Calculated properties

r²SCAN gives Na3Mn3VSe8 in R-3m an energy above hull of 12 meV/atom, a cohesive energy of 3.49 eV/atom, a states at Fermi level of 0.40 per eV per atom, an unenhanced Sommerfeld coefficient of 14.1 mJ/(mol K²) and a density of 4.55 g/cm³.
r²SCAN gives Fe3Au4 in No. 139 an energy above hull of 59 meV/atom, a cohesive energy of 3.90 eV/atom, a states at Fermi level of 0.62 per eV per atom, an unenhanced Sommerfeld coefficient of 10.29 mJ/(mol K²), a density of 14.73 g/cm³ and a formation energy with spin-orbit coupling of 0.047 eV/atom.
PBEsol+DMFT at 600 K with a fixed double counting gives A15 V3Pd a magnetic ions' share of the states at the poorer edge of the gap by DMFT, taken as 0 if there is no gap or a wide band sets it of 0.00 % and an electronic heat capacity coefficient by DMFT of 26.8 mJ/(mol K²).
r²SCAN predicts that Ti4CuGa5 in P4/m has an energy above hull of 25 meV/atom, a cohesive energy of 4.13 eV/atom, a states at Fermi level of 0.59 per eV per atom, an unenhanced Sommerfeld coefficient of 13.9 mJ/(mol K²) and a density of 6.65 g/cm³.
r²SCAN predicts that NbNiAl2 in No. 123 has an energy above hull of 64 meV/atom, a cohesive energy of 5.11 eV/atom, a states at Fermi level of 0.44 per eV per atom, an unenhanced Sommerfeld coefficient of 4.16 mJ/(mol K²) and a density of 6.03 g/cm³.
PBEsol+DMFT gives VS2 in R3m an electronic heat capacity coefficient γ of 11.307 mJ/(mol K²).
r²SCAN gives Sr2PtTiO6 in P21/c a vibrational entropy (50 K) of 14 J/(mol K), a vibrational entropy (100 K) of 56 J/(mol K), a vibrational entropy (200 K) of 145 J/(mol K), a vibrational entropy (298 K) of 218 J/(mol K), a vibrational entropy (600 K) of 371 J/(mol K) and a vibrational entropy (1000 K) of 493 J/(mol K).
PBEsol+DMFT gives PtRhCo8 in No. 83 (+1% biaxial strain parallel to (001)) an electronic heat capacity coefficient γ of 155.2 mJ/(mol K²).
r²SCAN, quasi-harmonic to first order, at constant pressure, with the electrons' part, if any predicts that ZrNiSi2 in No. 63 has a heat capacity at constant pressure at 300 K by r2SCAN of 88.0 J/(mol K).
r²SCAN, harmonic gives Li2Al2W3TeO16 in No. 3 a ratio of the lowest phonon gap's upper edge to its lower (1 if there is no gap) by r2SCAN of 1, a zero-point energy by r2SCAN of 80.1 meV per atom and a vibrational entropy at 298 K by r2SCAN of 367 J/(mol K).
r²SCAN+rVV10 gives As24Sb7Se69 glass (remark: a learned potential made the glass) a vibrational entropy at 300 K of 5.21 k_B per atom and a zero-point energy of 24.7 meV/atom.
r²SCAN+rVV10 predicts that Tl3Np2VSe6 in No. 12 has an energy above hull of 33 meV/atom, a cohesive energy of 4.32 eV/atom, a states at Fermi level of 0.18 per eV per atom, an unenhanced Sommerfeld coefficient of 5.2 mJ/(mol K²), a density of 8.06 g/cm³ and a formation energy with spin-orbit coupling of -1.089 eV/atom.
PBEsol+DMFT predicts that ReNi7 in Fm-3m has an electronic heat capacity coefficient γ of 45.640 mJ/(mol K²).
PBEsol+DMFT gives Cr2Co5Ni in No. 139 an electronic heat capacity coefficient γ of 86.32 mJ/(mol K²).
r²SCAN+rVV10 predicts that Cd3TeSe2 in No. 43 has a vibrational entropy (50 K) of 56.4 J/(mol K), a vibrational entropy (100 K) of 121.2 J/(mol K), a vibrational entropy (200 K) of 211.2 J/(mol K), a vibrational entropy (298 K) of 268.2 J/(mol K), a vibrational entropy (600 K) of 370.8 J/(mol K) and a vibrational entropy (1000 K) of 447.0 J/(mol K).
r²SCAN gives Ba2MgAu4Al3 in No. 115 an energy above hull of 43 meV/atom, a cohesive energy of 3.66 eV/atom, a states at Fermi level of 0.70 per eV per atom, an unenhanced Sommerfeld coefficient of 16.4 mJ/(mol K²), a density of 8.33 g/cm³ and a formation energy with spin-orbit coupling of -0.657 eV/atom.
r²SCAN gives CaPb3F8 in No. 221 a mean linear thermal expansion coefficient at 300 K of 21.47 10⁻⁶/K, a mean Grüneisen parameter at 300 K of 2.201, a heat capacity at constant pressure at 300 K of 289.9 J/(mol K) and an entropy at 298.15 K of 393.1 J/(mol K).
r²SCAN predicts that IrCu2Zn in No. 119 has an energy above hull of 70 meV/atom, a cohesive energy of 4.15 eV/atom, a states at Fermi level of 0.46 per eV per atom, an unenhanced Sommerfeld coefficient of 4.36 mJ/(mol K²), a density of 12.6 g/cm³ and a formation energy with spin-orbit coupling of -0.046 eV/atom.
r²SCAN predicts that BaAg2Sn2 in No. 139 has a volume at 300 K of 27.49 Å³/atom, a density at 300 K of 7.13 g/cm³, a static bulk modulus of 54 GPa, a bulk modulus at 0 K of 53 GPa, a bulk modulus at 300 K of 50 GPa and a heat capacity at constant pressure at 300 K of 127.0 J/(mol K). As measured, BaAg2Sn2 (I4/mmm) has a volume of 26.26 Å³/atom (diffraction) and a density of 7.47 g/cm³ (ThCr2Si2 type, X-ray density, X-ray diffraction).
PBEsol+DMFT gives CaRh2GeP in No. 107 an electronic heat capacity coefficient γ of 6.650 mJ/(mol K²).
r²SCAN+rVV10 gives Zn(H2PO4)2·2H2O in No. 14 a vibrational entropy (50 K) of 21 J/(mol K), a vibrational entropy (100 K) of 71 J/(mol K), a vibrational entropy (200 K) of 174 J/(mol K), a vibrational entropy (298 K) of 265 J/(mol K), a vibrational entropy (600 K) of 485 J/(mol K) and a vibrational entropy (1000 K) of 691 J/(mol K).
r²SCAN gives U2Np3NbN6 in No. 12 an energy above hull of 20 meV/atom, a cohesive energy of 6.45 eV/atom, a states at Fermi level of 0.56 per eV per atom, an unenhanced Sommerfeld coefficient of 15.8 mJ/(mol K²), a density of 13.55 g/cm³ and a formation energy with spin-orbit coupling of -1.548 eV/atom.
r²SCAN predicts that TiMo2 in I4/mmm has an energy above hull of 0.0 meV/atom, a cohesive energy of 5.46 eV/atom, a states at Fermi level of 0.71 per eV per atom, an unenhanced Sommerfeld coefficient of 5.01 mJ/(mol K²) and a density of 8.46 g/cm³.
PBEsol+DMFT gives Ti2IrGa3 in No. 166 an electronic heat capacity coefficient γ of 10.572 mJ/(mol K²).